r2SCAN+rVV10 gives a film of Ir3Si(101) (I4/mcm) on tristrontium silicate (110) (P4/ncc) (remark: this method failed a lab check: work of separation) an ideal work of separation of 1.31 J/m2.
DFT-r2SCAN gives DySr2SbO6 (P21/c) an average on-site IFC (Sr) of 105 N/m, an average on-site IFC (Dy) of 278 N/m, an average on-site IFC (Sb) of 592 N/m and an average on-site IFC (O) of 186 N/m.
DFT-r2SCAN predicts that the (100) Ni4Sc3Si4 surface (Immm) (terminated by Ni4Sc3Si4 over Ni4Sc3Si4) has a mean in-plane tensile surface stress of 1.9 N/m.
r2SCAN with HSE06 band edges predicts that a V_Zn center in Zn3CdSe4 (P-43m) has a zero-phonon energy for electron capture at a centre of charge -1 of 1.15 eV, a Franck–Condon relaxation energy on electron trapping by the -1 charge state of 0.45 eV, an avg. phonon energy (e⁻ capture at q = -1) of 16 meV, a Huang–Rhys factor (lower bound) for electron capture in the -1 charge state of 27.9, a configuration-coordinate crossing-point barrier for electron capture by the -1 charge state of 0.27 eV and a PL peak position for radiative electron capture by the -1 charge state of 0.70 eV.
DFT-r2SCAN predicts that Al5CoMn (P4/mmm) has a magnetic moment on the manganese atom of 3.48 μ_B and a magnetic moment on the cobalt atom of 0.20 μ_B.
r2SCAN+rVV10 predicts that KGa2PaBr8 (P2/m) has an effective density of states for holes at T = 300 K of 8.1e+19 cm^-3 and an E(VB) − E(VB−1) of 0.39 eV.
r2SCAN with HSE06 band edges predicts that a Ga_Mg center in inverse spinel magnesium gallate (Imma) (remark: further charges may be stable) has a (0/+) defect level above the top of the valence band of 4.51 eV and a (0/+) defect level below the bottom of the conduction band of 0.04 eV.
DFT-r2SCAN gives Ti2Lu2O5Se2 (I4/mmm) a nearest-neighbour Ti–O distance of 1.80 Å, a nearest-neighbour Lu–O distance of 2.39 Å and a nearest-neighbour Lu–Se distance of 2.87 Å.
DFT-HSE06 gives Ba4PdTaO8 (Cmmm) a magnitude of the largest Pd magnetic moment within atomic spheres of 0.64 μ_B.
DFT-r2SCAN gives Sn6Nb6La (Immm) an EFG V_zz (La) of -4.70 ×10²¹ V/m², a η_Q(La) of 0.48, a magnitude of the La quadrupole coupling constant of 23.4 MHz and a highest ν_NQR(La) of 4.90 MHz.
DFT-r2SCAN gives Sr2CmSbO6 (P21/c) a conduction-band density-of-states effective mass of 0.41 m₀, an effective DOS N_c (T = 300 K) of 6.6e+18 cm^-3, an energy separation to the next conduction band of the same spin of 0.40 eV, a valence-band hole effective mass of 2.2 m₀, a m*_DOS,h of 3.7 m₀ and an effective density of states for holes at T = 300 K of 1.8e+20 cm^-3.
DFT-HSE06 gives the (Si_Hf–Ba_Hf) defect complex in monoclinic hafnium oxide (P21/c) (remark: the host may rearrange around Ba_Hf–Si_Hf(+1); a lower state of Ba_Hf–Si_Hf(+1) may be missing; the host may rearrange around Ba_Hf–Si_Hf(0)) a (0/+) defect level above the top of the valence band of 0.70 eV and a (0/+) defect level below the bottom of the conduction band of 4.98 eV.
DFT-r2SCAN gives AlPd2Ca (P63/mmc) an E_form of -0.8 eV atom⁻¹.
DFT-r2SCAN predicts that AlZnAu2 (Cm) has a plasma energy ħω_p of 7.18 eV, a Fermi velocity v_F (rms) of 12.4 ×10⁵ m/s, a figure of merit ρ_0λ of 12.3 ×10⁻¹⁶ Ω m², a smallest intraband plasma frequency of 5.74 eV, a maximum plasma frequency of 8.16 eV and an electrical resistivity times electron mean free path (ρ·λ) for transport along the best axis of 9.55 ×10⁻¹⁶ Ω m².
DFT-r2SCAN predicts that Mg2BaSi2 (P4/nmm) has an avg. Bader charge (Ba) of 1.20 e, an avg. Bader charge (Mg) of 1.50 e and an avg. Bader charge (Si) of -2.10 e.
r2SCAN+U predicts that Fe3LaBa2O8 (P4/mmm) has a largest spin magnetic moment in an atom-centered sphere of 3.88 μ_B.
DFT-r2SCAN predicts that PtPd2Mg5 (Pbam) has a Re ε_r at 633 nm wavelength of -12 and an imaginary relative permittivity (2nk) at 633 nm of 10.
DFT-PBEsol gives the (001) Al2Co4MnSc surface (P4/mmm) a γ_surf of 2.6 J/m2.
DFT-PBEsol gives SnRb2TeO6 (R3) (keeping the K2SnTeO6 lattice) a static dielectric constant κ of 7.
r2SCAN+rVV10 gives LuS2H (Cmc21) an atomic volume of 22 Å^3/atom.
DFT-r2SCAN gives OsCuF6 (P-31c) an E_hull of 16 meV atom⁻¹, a cohesive energy of the solid of 4.03 eV atom⁻¹, a volumetric mass density of 6.10 g/cm³ and a SOC-corrected formation energy of -1.873 eV atom⁻¹.
r2SCAN with HSE06 band edges predicts that a V_Sr center in MgSrB2O5 (P21/c) (remark: further charges may be stable) has an emission linewidth at 300 K for electron capture by the -1 charge state of 0.85 eV.
DFT-r2SCAN predicts that Al3Cr4Ti2C3 (C2/c) has an elastic stiffness constant C11 of 333 GPa, an elastic stiffness constant C12 of 64.9 GPa, an elastic stiffness constant C13 of 84.8 GPa, an elastic stiffness constant C22 of 335 GPa, an elastic stiffness constant C23 of 86.5 GPa and an elastic stiffness constant C33 of 273 GPa.
a hybrid's calculation of manganese's light (HSE06 ΔSCF on r2SCAN+U's structure, scaled to measurement) predicts that CaInI3 (Cmcm) has a luminescence energy of divalent manganese of 2.04 eV.